{"formula": "O8 P2 Sn1 V1", "sg": "P21/m, monoclinic", "xc": "r2SCAN+U", "elastic constant C44 [GPa]": 48.8, "elastic constant C55 [GPa]": 44.1, "elastic constant C66 [GPa]": 48.4, "elastic constant C15 [GPa]": 2.5, "elastic constant C25 [GPa]": 6.4, "elastic constant C35 [GPa]": -14.0}
{"formula": "LiNbO3-type lithium metatantalate", "case": "substitutional Ca impurity at the Li site (Ca_Li), 1 out of 8", "xc": "hybrid DFT (HSE06)", "calculated energy gap between occupied and unoccupied states [eV]": 0.000}
{"formula": "SrCa5P3At3", "sg": "Cm", "case": "at 4.5 GPa", "xc": "DFT (r2SCAN)", "minimum optical phonon frequency ω_min at the Γ point (imaginary modes negative) [1/cm]": 62.54, "mean clamped-ion dielectric constant": 6.051, "direction-averaged n(0)": 2.460}
{"formula": "Mo1 Ta5", "sg": "C2/m, monoclinic", "case": "(100) surface, film 4.9 angstroms in thickness", "xc": "DFT (PBEsol)", "work function [eV]": 3.81}
{"formula": "Ni1 Zn4", "sg": "I4/m, tetragonal", "xc": "DFT (r2SCAN)", "ε′(633 nm)": -7.7, "ε″(633 nm)": 26}
{"formula": "Cl6 Er1 Pb1 Tl1", "sg": "P-31c, trigonal", "xc": "r2SCAN+rVV10", "average electron effective mass [m₀]": 1.50}
{"formula": "Ba1 O10 Sc2 Si3", "sg": "P21/m, monoclinic", "case": "substitutional F impurity at the O site (F_O), crystallographic site 4f, (x, y, z) = (0.15, 0.61, 0.49)", "xc": "r2SCAN with HSE06 band edges", "remark": "further charges may be stable", "transition level (+/-) above E_v [eV]": 5.07, "transition level (+/-) below E_c [eV]": 1.77}
{"formula": "Cd2 Pb4 Se5 Te1", "sg": "P-3m1, trigonal", "xc": "DFT (LDA)", "remark": "doubtful: the gap is so narrow that the bands may be inverted", "hole effective mass m_h* harmonically averaged over directions [m₀]": 0.191}
{"formula": "Ag1 Ga1 S1 Te1", "sg": "Cc, monoclinic", "xc": "r2SCAN+rVV10 and r2SCAN", "elastic constant C46 [GPa]": -2.4}
{"formula": "Co2PS3", "sg": "P21", "xc": "DFT (r2SCAN)", "magnetic moment per atom [μB/atom]": 0.17}
{"formula": "Co1 Cs2 F6 K1", "sg": "Immm, orthorhombic", "xc": "r2SCAN+U and HSE06", "optical permittivity ε_opt": 2.30, "ionic dielectric constant": 4.62, "real part of the refractive index": 1.52, "birefringence magnitude": 0.009, "sub-bandgap reflectance": 0.042, "α_el [Å³ per formula unit]": 13.2}
{"formula": "S1 Sb2 Sc3", "sg": "P-3m1, trigonal", "xc": "r2SCAN+SOC", "heat of formation [eV atom⁻¹]": -1.42}
{"formula": "Ag1 Sc1 Se4 Zr1", "sg": "Imma, orthorhombic", "xc": "r2SCAN+rVV10 and r2SCAN", "electron polaron coupling constant α": 0.741, "electron-polaron binding energy E_b [meV]": 20, "conduction-band polaron mass [m₀]": 0.31, "Fröhlich coupling constant α for holes": 0.873, "hole-polaron binding energy E_b [meV]": 24, "hole-polaron mass m_pol [m₀]": 0.41}
{"formula": "Li2W2O7 (lithium ditungstate)", "sg": "P-1, triclinic", "case": "O vacancy (V_O), Wyckoff 2i, at 0.08 0.71 0.87 in direct coordinates", "xc": "r2SCAN with HSE06 band edges", "double donor level (2+/+) above E_v [eV]": 3.29, "double donor level (2+/+) below E_c [eV]": 1.82, "donor level (+/0) above E_v [eV]": 4.34, "donor level (+/0) below E_c [eV]": 0.77}
{"formula": "TlFeC3O4N", "sg": "P213", "xc": "DFT (r2SCAN)", "B/G ratio": 2.67, "P-wave velocity V_P [km/s]": 2.23, "shear wave velocity [km/s]": 1.11, "v_m [km/s]": 1.25, "Debye temperature θ_D [K]": 144, "lower limit of lattice thermal conductivity [W/m·K]": 0.37}
{"formula": "As1 B2 P1", "sg": "P-4m2, tetragonal", "xc": "DFT (r2SCAN)", "remark": "signs depend on the cell's orientation", "r13 (ionic) [pm/V]": -0.18, "r51 (ionic) [pm/V]": -0.18}
{"formula": "WP (tungsten monophosphide)", "sg": "P63/mmc, hexagonal", "case": "starting model isostructural with NiAs", "xc": "DFT (PBEsol)", "ρ_ph(300 K) in the ab plane [μΩ cm]": 24.13, "phonon-limited resistivity along the c axis at room temperature [μΩ cm]": 10.94, "electron-phonon coupling constant λ": 0.537, "electron mean free path at room temperature [nm]": 6.150, "measured": "WP (Pnma): electron–phonon coupling constant = 0.453 (single crystal, by McMillan's formula, McMillan formula); WP (orthorhombic MnP-type (B31), Pnma): resistivity = 40 μΩ cm (single crystal, 295 K, four-probe resistivity)"}
{"formula": "As1 P1 Se2 Y4", "sg": "P2/m, monoclinic", "xc": "DFT (r2SCAN)", "avg. Bader vol. (Y) [Å^3]": 15.7, "avg. Bader vol. (As) [Å^3]": 32.6, "avg. Bader vol. (P) [Å^3]": 31.1, "avg. Bader vol. (Se) [Å^3]": 32.4}
{"formula": "Cs2 Se3 Sn1", "sg": "C2/m, monoclinic", "case": "p-type transport", "xc": "r2SCAN+SOC", "highest power factor normalised by the relaxation time at room temperature [×10¹⁰ W/(m K² s)]": 12, "highest power factor normalised by the relaxation time at 600 K [×10¹⁰ W/(m K² s)]": 14, "highest power factor normalised by the relaxation time at 900 K [×10¹⁰ W/(m K² s)]": 14}
{"formula": "rhombohedral ZnPtF6(01-12) with a tetragonal TiSb2(112) overlayer", "xc": "r2SCAN+rVV10", "remark": "this method failed a lab check: work of separation", "ideal work of separation (W_sep) [J/m²]": 1.50}
{"formula": "Ba2 Ca1 Cd1 Se4", "sg": "P2/m, monoclinic", "xc": "AM05", "average electron effective mass [m₀]": 0.18}
{"formula": "TaW2Mo", "sg": "Immm", "case": "at 16 GPa", "xc": "PET-OMAD-S (machine-learned potential)", "minimum optical phonon frequency ω_min at the Γ point (imaginary modes negative) [1/cm]": 153.7}
{"formula": "Na2 O10 U1 W2", "sg": "P-1, triclinic", "xc": "DFT (r2SCAN)", "elastic constant C11 [GPa]": 61.6, "elastic constant C12 [GPa]": 46.5, "elastic constant C13 [GPa]": 35.5, "elastic constant C22 [GPa]": 184, "elastic constant C23 [GPa]": 63.9, "elastic constant C33 [GPa]": 131}
{"formula": "Cr1 Ho2 O6", "sg": "C2/c, monoclinic", "xc": "DFT (r2SCAN)", "cell volume per atom [A^3/atom]": 12.0}